[PBEsol+DMFT at 600 K, paramagnetic] monoclinic Mn3O6Y2 [C2/m], double counting: following, kelvin: 600: gap of the paramagnet by DMFT = 3.7 eV, paramagnet's largest lasting local moment along one axis by DMFT = 4.8 μB, largest instantaneous local moment along one axis by DMFT = 4.86 μB
[HSE06] monoclinic Ba2Li3N4Ta [C2/c]: computed least direct gap = 3.54 eV
[PET-OMAD-S+D3(BJ) (machine-learned potential)] trigonal AsCd2I [P3m1], 2D slab, 3 layers: cleavage energy = 0.40 J/m2
[PBE] L12 LaSn3 [Pm-3m], on the lattice of LaPb3 (remark: doubtful): mean Fermi velocity = 5.377 10⁵ m/s
[r2SCAN+U] tetragonal CoNa2O4Si [I-4]: volume = 12.4 Å³/atom
[HSE06] rhombohedral Na3S4YZn [R3m]: computed band gap = 2.87 eV
[PBEsol] cubic AsB, +2.4% biaxial strain in the (001) plane, other dimensions held: hole mass (harmonic mean over directions) = 0.218 m_e, energy relative to the unstrained cell = 16.06 meV/atom, mean in-plane stress, positive in tension = 7.555 GPa
[r2SCAN] hexagonal AlNiSc [P-62m]: density = 4.61 g/cm³, cohesive energy = 4.73 eV/atom, states at Fermi level = 0.84 per eV per atom
[r2SCAN] monoclinic AlLiO8S2 [C2/m]: volume = 10.8 Å³/atom
[r2SCAN+rVV10] rhombohedral BiGaSe2 [R-3m]: density = 7.03 g/cm³, energy above competing phases = 203 meV/atom, cohesive energy = 3.09 eV/atom, states at Fermi level = 0.01 per eV per atom
[PBEsol] hexagonal Pd2Si: lattice constant a = 6.468 Å, lattice constant c = 3.449 Å, density = 9.606 g/cm³, mean distance to the nearest neighbour = 2.455 Å, shortest distance between two atoms = 2.406 Å; vs observed: a = 6.48, c = 3.42 Å (C22), density = 9.6 g/cm³
[PBEsol] rock-salt KCl [Fm-3m]: volume = 30.5 Å³/atom; vs observed: volume = 31.08 Å³/atom (298 K, diffraction)